DFT results

Task: estimate the r2SCAN+rVV10 shifted to the HSE06 gap result for trigonal Ag2BaSb2Sr [#164].
Answer: calculated onset above band gap 0.63 eV, onset of direct absorption at 10 per μm 1.87 eV, direct absorption at 589 nm 22 per μm and efficiency of an ideal solar cell 0.5 μm thick by direct absorption 7.8 %

Q: What does DFT (r2SCAN) give for tetragonal CaIr2N2Sr [#115]?
A: The wavelength (dip in reflectance) is 550 nm and the reflectance (dip in reflectance) is 34 %.

Task: estimate the DFT (r2SCAN) result for cubic Ge6Ru7U4 [#229].
Answer: states at the Fermi level 1.12 per eV per atom

Task: estimate the SevenNet-l3i5 (machine-learned potential) result for Sc2SbBi [P63/mmc] (+1.5% biaxial strain in the (0001) plane).
Answer: lowest optical phonon at the zone centre (negative if imaginary) 47.14 cm⁻¹

Task: estimate the DFT (r2SCAN) result for hexagonal AlCu6Mn [#187].
Answer: quadrupole coupling size (Al) 0.557 MHz and highest NQR line (Al) 0.152 MHz

Task: estimate the DFT (r2SCAN) result for rhombohedral Ir3La2Ni [#166].
Answer: states at the Fermi level per eV per atom of its element (La 5d) 0.37, states at the Fermi level per eV per atom of its element (La 4f) 0.058, states at the Fermi level per eV per atom of its element (Ni 3d) 0.66 and states at the Fermi level per eV per atom of its element (Ir 5d) 0.48

Q: What does DFT (r2SCAN) give for Rh3Al4 [R-3m]?
A: The shear modulus is 74.0 GPa, the Young's modulus is 194 GPa, the Poisson ratio is 0.31, the density is 6.77 g/cm³, the hydrostatic bulk modulus is 173 GPa and the universal anisotropy index is 0.24.

Q: What does DFT (r2SCAN) give for Cu2NiIn [P4/nmm]?
A: The volume is 13.4 Å³ per atom.

Q: What does DFT (r2SCAN) give for tetragonal AuIn4Sr5 [#123]?
A: The electrons per atom (filled shells, Au 5d) is 9.9, the band centre from the Fermi level (filled shells, Au 5d) is -4.33 eV, the electrons per atom (filled shells, In 5s) is 1.6, the band centre from the Fermi level (filled shells, In 5s) is -5.16 eV, the electrons per atom (filled shells, In 5p) is 2.7 and the band centre from the Fermi level (filled shells, In 5p) is -1.21 eV.

Task: estimate the r2SCAN+rVV10 shifted to the HSE06 gap result for C18H17N3OS [P-1].
Answer: refractive index at 589 nm (at 54° from a) 1.55, refractive index at 589 nm (at 38° from a) 2.01 and refractive index at 589 nm (at 40° from b) 2.21

Q: What does r2SCAN with spin–orbit coupling give for HfTaCr [Imma]?
A: The magnetic anisotropy constant is 11.0 MJ/m³ and the magnetic anisotropy energy is 3.7 meV per magnetic atom.

Task: estimate the vdW-DF2 result for vacancy-ordered double perovskite Cl6PtRb2 ((001)-plane biaxial strain: -0.5%).
Answer: volume 28.8 Å³ per atom
In experiments on unstrained Cl6PtRb2 (Fm-3m), the volume is 26.81 Å³/atom (diffraction).

Task: estimate the DFT (r2SCAN) result for CaLa6Mg [C2/m].
Answer: volume 36.4 Å³ per atom

Q: What does DFT (r2SCAN) give for PdPtAuZn [P4mm]?
A: The states at Fermi level with spin-orbit coupling is 0.32 per eV per atom.

Task: estimate the DFT (r2SCAN) result for CaBiO2I [Cmcm].
Answer: bulk modulus 45 GPa

Q: What does DFT (r2SCAN) give for a substitutional germanium impurity at the gallium site next to a substitutional calcium impurity at the gallium site in hexagonal GaN?
A: The transition level above valence band (+1/0) is -0.14 eV.

Q: What does r2SCAN+rVV10 give for orthorhombic Mg3Rb2S4 [#72]?
A: The calculated least direct gap is 3.97 eV.

Q: What does r2SCAN+rVV10 give for orthorhombic BiF6La [#38]?
A: The density is 7.06 g/cm³, the energy above competing phases is 25 meV/atom and the cohesive energy is 5.10 eV/atom.

Task: estimate the DFT (r2SCAN) result for tetragonal Ag2Se4SiZn [#82] (remark: signs depend on the cell's orientation).
Answer: electrons' part of the Pockels coefficient (r41) -2.21 pm/V, electrons' part of the Pockels coefficient (r63) -2.11 pm/V, electrons' part of the Pockels coefficient (r51) 0.50 pm/V and electrons' part of the Pockels coefficient (r13) 0.48 pm/V

Q: What does DFT (r2SCAN) give for CaRh2GaSi [I4mm]?
A: The elastic constant (C11) is 191 GPa, the elastic constant (C12) is 91.4 GPa, the elastic constant (C13) is 75.8 GPa, the elastic constant (C33) is 154 GPa, the elastic constant (C44) is 56.1 GPa and the elastic constant (C66) is 92.4 GPa.

Task: estimate the DFT (r2SCAN) result for TiNb2 [C2/m].
Answer: absorption of a small sphere in water (400 to 700 nm) 14 μm²/μm³ and absorption of a small sphere in water (700 to 1350 nm) 3.5 μm²/μm³

Q: What does r2SCAN+rVV10 give for rhombohedral B2F8Hg3 [#166]?
A: The nearest neighbours (B–F) is 1.40 Å, the nearest neighbours (Hg–F) is 2.48 Å and the nearest neighbours (Hg–Hg) is 2.93 Å.

Q: What does DFT (r2SCAN) give for tetragonal Pt7Si2Sn [#139]?
A: The field gradient Vzz (Sn) is 2.90 ×10²¹ V/m², the field gradient's asymmetry (Sn) is 0.00 and the field gradient's asymmetry (Si) is 0.00.

Task: estimate the r2SCAN+rVV10 result for wurtzite MgTe [#186] (temperature: 300 K).
Answer: lattice thermal conductivity 14 W/(m K), isotopically pure lattice thermal conductivity 14 W/(m K), lattice thermal conductivity in 100 nm grains 5.8 W/(m K), lattice thermal diffusivity 12 mm²/s, isochoric heat capacity 1.16 MJ/(m³ K) and heat capacity weighted anharmonic linewidth percent of frequency 0.92

Task: estimate the r2SCAN with HSE06 band edges result for a-ZrO2 with a BeSi3 metal gate (remark: a learned potential made the glass; doubtful).
Answer: hole barrier 4.16 eV

Q: What does rVV10 give for an ultrathin sheet of monoclinic HfSe4Te [#10] (3-layer stack)?
A: The cleavage energy is 0.40 J/m².

Q: What does DFT-PBEsol give for davemaoite (CaO3Si) [#221] (under uniaxial strain of -4.5% in the [001] direction)?
A: The hole mass (harmonic mean over directions) is 0.874 m_e, the energy relative to the unstrained cell is 19.42 meV/atom and the uniaxial stress, positive in tension is -15.92 GPa.

Q: What does DFT (r2SCAN) give for orthorhombic BiIn2O8Ru [#65]?
A: The mean spins with what they induce (Ru) is 1 μB.

Task: estimate the DFT (LDA) result for tetragonal Ca4NiO3 [#99].
Answer: net magnetic moment 0.00 μB per atom

Task: estimate the GFN1-xTB (tight binding) result for rhombohedral Al2AsP [#160].
Answer: volume 21.4 Å³ per atom

Q: What does DFT (r2SCAN) give for L10 MnPd (101)?
A: The work function is 4.67 eV.

Task: estimate the DFT (r2SCAN) result for tetragonal Au3CuGe4Sr2 [#115].
Answer: permittivity at 633 nm (ε1) -6.4 and permittivity at 633 nm (ε2) 9.4